Q: What does DFT-PBEsol give for HgZnTe2 (space group I-42d) (at 1.5 GPa)?
A: The volume per atom is 30.0 Å³ per atom.

Task: estimate the SevenNet-l3i5 (machine-learned potential) result for sodium hafnate (space group C2/c, monoclinic).
Answer: volume per atom 15.2 Å³ per atom

Task: estimate the r2SCAN+SOC result for ZrV₂Ru₃ (space group P4/mmm, tetragonal).
Answer: volume per atom 14.8 Å³ per atom

Task: estimate the BEEF-vdW result for BaOsO3 (space group Pm-3m) (at 16 GPa).
Answer: volume per atom 12.5 Å³ per atom

Q: What does DFT-r2SCAN give for Bi2IrO6 (space group R3)?
A: The volume per atom is 15.0 Å³ per atom.

Q: What does DFT-PBEsol give for NaRb₂TlF₆ (space group R3̄, rhombohedral)?
A: The volume per atom is 17.2 Å³ per atom.

Task: estimate the r2SCAN+SOC result for Na₂InPS₄ (space group I4̄2m, tetragonal).
Answer: volume per atom 24.7 Å³ per atom

Q: What does r2SCAN+SOC give for Mo₃WTi₂C₆ (space group P3̄m1, trigonal)?
A: The volume per atom is 10.2 Å³ per atom.

Q: What does DFT-r2SCAN give for VCo2Pt6 (space group Fmmm)?
A: The volume per atom is 14.2 Å³ per atom.

When RbSbBrF3 (P-1) is measured, the volume is 22.29 Å³/atom (diffraction).
Q: What does DFT-r2SCAN give for RbSbBrF₃ (space group P1̄, triclinic)?
A: The volume per atom is 22.5 Å³ per atom.

Task: estimate the rVV10 result for BiCrI6 (space group C2).
Answer: volume per atom 39.2 Å³ per atom

Q: What does r2SCAN+rVV10 give for PdPtTe₃ (space group R3̄m, rhombohedral)?
A: The volume per atom is 23.8 Å³ per atom.

Task: estimate the DFT-r2SCAN result for Hf₂NbC₃ (space group Immm, orthorhombic).
Answer: volume per atom 12.0 Å³ per atom

Q: What does DFT-PBEsol give for ScCu₂InO₄ (space group P3̄m1, trigonal)?
A: The volume per atom is 13.1 Å³ per atom.

As measured, unstrained CaZn2As2 (P-3m1) has a volume of 21.03 Å³/atom (diffraction).
Task: estimate the PET-OMAD-S (machine-learned potential) result for CaZn₂As₂ (space group P3̄m1, trigonal) ((0001) in-plane biaxial strain of -3%).
Answer: volume per atom 19.5 Å³ per atom

Task: estimate the DFT-r2SCAN result for LiSrIn (space group Imma, orthorhombic).
Answer: volume per atom 28.5 Å³ per atom